Calculated properties

Compound & Symmetry & System & Theory & Remark & Result & experimental value \\
\hline
Ag2MgFeF7 & Imma & - & HSE06 hybrid DFT & - & calculated minimum vertical gap between the valence and conduction bands 3.55 eV & - \\
SrYCuTe3 & Cmcm & - & r2SCAN with spin–orbit coupling & The undoped crystal's own electrons and holes change the coefficient by 10 μV/K or more up to 10¹⁹ per cm³ at 900 K, and the second set's often at heavier doping and lower temperature too. Those values hang on the gap, and on giving electrons and holes the same relaxation time. r2SCAN usually makes a gap too narrow. HSE06 gives these bands a gap of 0.97 eV & 600 K thermoelectric power (TEP) without doping 3 μV K⁻¹; 900 K thermoelectric power (TEP) without doping -19 μV K⁻¹ & - \\
Fe3Al2Si4 & Cmcm & conduction-band electrons & r2SCAN with spin–orbit coupling & The undoped crystal's own electrons and holes change the coefficient by 10 μV/K or more up to 10²¹ per cm³ at 300 K, up to 10²¹ at 600 K and up to 10²¹ at 900 K, and the second set's often at heavier doping and lower temperature too. Those values, of which some even have their sign reversed, hang on the overlap, and on giving electrons and holes the same relaxation time & thermoelectric power at 300 K and a carrier density of 1e+18 cm⁻³ 0 μV K⁻¹; thermoelectric power at 300 K and a carrier density of 1e+19 cm⁻³ 0 μV K⁻¹; thermoelectric power at 300 K and a carrier density of 1e+20 cm⁻³ 0 μV K⁻¹; thermoelectric power at 300 K and a carrier density of 1e+21 cm⁻³ 1 μV K⁻¹ & - \\
Ca3MgCu3 & P21/m & - & r2SCAN meta-GGA & - & V_zz(Mg) -1.12 ×10²¹ V/m²; (V_xx − V_yy)/V_zz at the Mg site 0.07; magnitude of C_Q(Mg) 5.39 MHz; highest zero-field quadrupole resonance frequency of the Mg nuclei 1.61 MHz & - \\
HfFeRuGe & F-43m & - & r2SCAN meta-GGA & - & 1D u_rms(Hf) at 0 K 0.027 angstrom; 1D u_rms(Fe) at 0 K 0.038 angstrom; 1D u_rms(Ru) at 0 K 0.031 angstrom; 1D u_rms(Ge) at 0 K 0.037 angstrom & - \\
V15Nb & Cmmm & - & r2SCAN meta-GGA & - & calculated bandgap energy 0.00 eV & - \\
Sr2Au2BiP & P-6m2 & - & HSE06 hybrid DFT & - & calculated bandgap energy 0.00 eV & - \\
silicon(IV) sulfide & P21/c & - & HSE06+D3 & - & cell volume per atom 22.4 Å³/atom & SiS2 (I-42d): volume = 21.34 Å³/atom (diffraction) \\